DFT results

## In3Sn2 (space group R-3m, #166)
r2SCAN results
n(Sn 5p) per atom summed over filled states: 2.3
barycentre of the filled part of the Sn 5p band referenced to the Fermi energy: -3.36 eV

## LaAgMgTe3 (space group P21/m)
r²SCAN+rVV10 results
formation energy from the elements: -1.13 eV atom⁻¹

## K2Hg2Te2Se (space group C2/m, #12)
r²SCAN+rVV10 results
conduction-band effective mass: 0.27 m0

## Y2MoO6 (100) [C2/c] covered by SrTe (100) [Fm-3m]
r²SCAN+rVV10 with HSE06 band edges results
valence band discontinuity ΔE_v (positive if higher in SrTe): 2.11 eV
conduction band discontinuity ΔE_c (positive if higher in SrTe): 0.97 eV

## Cs2Mo3As3 (space group P-6m2, #187)
r²SCAN+rVV10 results
D_calc: 5.81 g/cc

## SrAg4Sb2 (space group R-3m), electrons
r²SCAN + spin-orbit coupling results
remark: The undoped crystal's own electrons and holes change the coefficient by 10 μV/K or more up to 10²¹ per cm³ at 300 K, up to 10²¹ at 600 K and up to 10²¹ at 900 K, and the second set's often at heavier doping and lower temperature too. Those values hang on the overlap, and on giving electrons and holes the same relaxation time. r2SCAN can close a real gap. HSE06 gives these bands no gap
(PF/τ)_max (300 K): 2.9 ×10¹⁰ W/(m K² s)
(PF/τ)_max (600 K): 8.8 ×10¹⁰ W/(m K² s)
(PF/τ)_max (900 K): 16 ×10¹⁰ W/(m K² s)

## TiSe3 (space group P21/m)
r²SCAN+rVV10 results
D_calc: 5.44 g/cc
crystal binding energy relative to isolated atoms: 4.22 eV atom⁻¹

## Hg3BeTe4 (space group I-42m, #121)
r²SCAN+rVV10 results
elastic constant C11: 62.4 GPa
elastic constant C12: 39.8 GPa
elastic constant C13: 40.0 GPa
elastic constant C33: 61.0 GPa
elastic constant C44: 24.1 GPa
elastic constant C66: 25.4 GPa

## BaSbO(BO3) (space group Pnma, #62)
r2SCAN results
elastic constant C11: 71.3 GPa
elastic constant C12: 17.7 GPa
elastic constant C13: 36.8 GPa
elastic constant C22: 197 GPa
elastic constant C23: 23.7 GPa
elastic constant C33: 88.4 GPa

## Eu2ZnGe2OS6 (space group P-421m), on the r2SCAN structure
r²SCAN with independent particles and HSE06's gap, where absorption reaches 1 per μm results
calculated optical energy gap: 1.95 eV
experiment: band gap = 2.35 eV (powder, diffuse reflectance)

## PbSrSc4O8 (space group P-31m, #162)
SCAN+rVV10 results
formation energy from the elements: -3.15 eV atom⁻¹

## Ba2Mg4ZnGa3 (space group P-4m2, #115)
r2SCAN results
density of states at the Fermi level: 0.68 per eV per atom